Calculated properties

Within DFT (r2SCAN), TbCo2Si2 [No. 139] is found to have a plasma frequency ω_p of 4.1 eV, a root-mean-square Fermi velocity of 0.47 ×10⁶ m/s, a ħω_ln of 24 meV, an Allen–Dynes root-mean-square phonon frequency ω_2 of 31 meV, a λ⟨(ħω)²⟩ of 170 meV² and a phonon energy at which the cumulative electron-phonon coupling λ(ω) reaches half its total of 25 meV. Within DFT (r2SCAN), Ba7Au4P [Cm] is found to have a shortest Ba–P bond length of 3.16 Å and a shortest Ba–Au bond length of 3.25 Å. Within DFT (r2SCAN), V5Pd [No. 65] is found to have a volume dependence of the magnetic moment, ∂ln m/∂ln V of 9.23 and a bulk modulus of 163 GPa. Within DFT (r2SCAN), the (110) surface of Pb2ZrTiO6 [I4mm] is found to have an E_vac − E_CBM (semilocal DFT) of 2.47 eV and a surface IE (semilocal DFT) of 5.11 eV. Within r²SCAN with spin–orbit coupling, free holes in Y2GeO4(CO3) [No. 2] (remark: The holes are so heavy that they may hop rather than move in bands, which the calculation assumes) is found to have a 300 K Seebeck coefficient when doped to 1e+18 carriers per cubic centimeter of 755 μV/K, a 300 K Seebeck coefficient when doped to 1e+19 carriers per cubic centimeter of 556 μV/K, a 300 K Seebeck coefficient when doped to 1e+20 carriers per cubic centimeter of 358 μV/K and a 300 K Seebeck coefficient when doped to 1e+21 carriers per cubic centimeter of 158 μV/K. Within r²SCAN+rVV10, cubic LaRu2(110) on top of rhombohedral MgTiO3(01-12) is found to have a minimum atom–atom distance between film and substrate of 1.98 Å and a dipole-induced potential shift at the interface of 0.261 eV. Within r²SCAN with HSE06 band edges, Zr_Y in YPS4 [No. 142] (Wyck. 8a, frac. coords. 0 0.25 0.38) is found to have a spectral width of the emission at T = 300 K (h⁺ capture, initial q = 0) of 0.41 eV. Within DFT (r2SCAN), CaZnSbF (101) [No. 129] (outermost layer Sb, subsurface ZnF, from the bulk band edges) is found to have a surface electron affinity χ of 3.9 eV. Holes in PKU-5 (Al4B6O15) was studied in HSE06 with spin–orbit coupling, where its 300 K Seebeck coefficient when doped to 1e+18 carriers per cubic centimeter equals 728 μV/K, its 300 K Seebeck coefficient when doped to 1e+19 carriers per cubic centimeter equals 530 μV/K, its 300 K Seebeck coefficient when doped to 1e+20 carriers per cubic centimeter equals 332 μV/K and its 300 K Seebeck coefficient when doped to 1e+21 carriers per cubic centimeter equals 137 μV/K. CdMn2SnCl8 [No. 10] was studied in r²SCAN+U+rVV10, where its atomic volume equals 25 A^3/atom. Within DFT (PBEsol), Sr5MgN2Sb2 [No. 139] is found to have a heat of formation of -0.9 eV per atom. Within r²SCAN+U, K2UBr2Cl4 [No. 12] is found to have a magnetization of 0.077 T. ZnGaPS [No. 160] was studied in HSE06+D3, where its heat of formation equals -0.5 eV per atom. WNiCu2 [No. 99] was studied in DFT (PBEsol) (remark: without LO-TO splitting), where its highest Γ-point phonon frequency equals 269 1/cm. Within DFT (r2SCAN), RaLa2F8 [No. 12] is found to have a computed minimum direct energy gap of 7.39 eV and a computed fundamental gap including spin–orbit effects of 7.28 eV. Within PBEsol+DMFT, FeCo2Pd3 [No. 8] is found to have a max. long-lived d moment (PM state) of 2.545 μB and a largest instantaneous d-electron local moment of 2.793 μB. Zr6NiSe2 [No. 189] was studied in DFT (r2SCAN), where its CIELAB lightness equals 79, its CIELAB a* (+ red, − green) equals 0.00, its CIELAB b* (+ yellow, − blue) equals 4 and its chroma C* equals 4. Within r²SCAN with HSE06 band edges, Nd on Ca's site in SrCaNF [R3m] (in the growth that favours it most) is found to have a ΔE_f(q = +1) with the Fermi energy at the VBM of -1.57 eV, a ΔE_f(q = 0) with the Fermi energy at the VBM of 1.06 eV, a ΔE_f(q = -1) with the Fermi energy at the VBM of 4.14 eV and a ΔE_f(q = -2) with the Fermi energy at the VBM of 7.45 eV. Within DFT (r2SCAN), BaSnMoO6 [No. 7] is found to have a heat of formation of -2.4 eV per atom. ε-TiO was studied in SevenNet-l3i5 (machine-learned potential), where its atomic volume equals 10 A^3/atom. Experimentally, TiO (Fm-3m) has a volume of 9.11 Å³/atom (diffraction). Within r²SCAN+rVV10, BrF5 (100) [No. 36] is found to have an E_surf of 0.1 J/m^2. Within DFT (r2SCAN), SrPtSn [P-62m] is found to have a N_4d(E_F) of Sr in states/(eV·Sr atom) of 0.36, a N_5d(E_F) of Pt in states/(eV·Pt atom) of 0.22, a N_5s(E_F) of Sn in states/(eV·Sn atom) of 0.024 and a N_5p(E_F) of Sn in states/(eV·Sn atom) of 0.52. Within hybrid DFT (HSE06), RbSr2USe5 [No. 71] is found to have a computed minimum direct energy gap of 1.50 eV. NiIrZn2 [No. 123] was studied in DFT (r2SCAN), where its phonon energy ħω below which 50% of the resistivity ρ(77 K) arises equals 11 meV. Within DFT (r2SCAN), YPd3Zn2 [No. 194] is found to have a volume-normalised absorption cross-section of a small spherical particle in water over 400–700 nm of 26 μm²/μm³ and a volume-normalised absorption cross-section of a small spherical particle in water over 700–1350 nm of 4.5 μm²/μm³. Ra2LuIrO6 [Fm-3m] was studied in DFT (r2SCAN), where its heat of formation equals -2.6 eV per atom. Within PET-OMat-S (machine-learned potential), herzenbergite (SnS) ((010) in-plane biaxial strain of -1.2%) is found to have a lowest ω_opt(Γ) (< 0 if imaginary) of 32.13 1/cm, a Tr(κ_L)/3 at 300 K of 1.647 W m-1 K-1 and a directionally averaged lattice thermal conductivity at 300 K without isotope scattering of 1.668 W m-1 K-1. When unstrained SnS (Pnma) is measured, the thermal conductivity is 1.23 W/(m K) (polycrystal, 295 K, less the electrons' part, laser flash). Ba5Ta2O9I2 [No. 194] was studied in hybrid DFT (HSE06), where its computed minimum direct energy gap equals 5.29 eV and its computed fundamental gap including spin–orbit effects equals 5.29 eV. Within DFT (r2SCAN), Ca2MnGaSe5 [Cmc21] is found to have an ω_p of 1.34 eV, an rms electron group velocity at E_F of 2.82 ×10⁵ m/s, a product of resistivity and mean free path of 86.3 ×10⁻¹⁶ Ω m², a smallest principal plasma frequency of 1.28 eV, a Drude plasma energy (maximum over directions) of 1.38 eV and a ρλ product along the best axis of 70.4 ×10⁻¹⁶ Ω m². SrCu2O4 [No. 53] was studied in PET-OMAD-S (machine-learned potential), where its lowest ω_opt(Γ) (< 0 if imaginary) equals 61.14 1/cm, its Tr(κ_L)/3 at 300 K equals 7.254 W m-1 K-1 and its directionally averaged lattice thermal conductivity at 300 K without isotope scattering equals 7.297 W m-1 K-1. FrK4H5 [No. 12] was studied in hybrid DFT (HSE06), where its computed minimum direct energy gap equals 3.79 eV, its computed fundamental gap including spin–orbit effects equals 3.69 eV and its computed lowest direct bandgap including spin-orbit interaction equals 3.77 eV. SrInN [No. 129] was studied in DFT (PBEsol), where its lowest ω_opt(Γ) (< 0 if imaginary) equals 86.99 1/cm.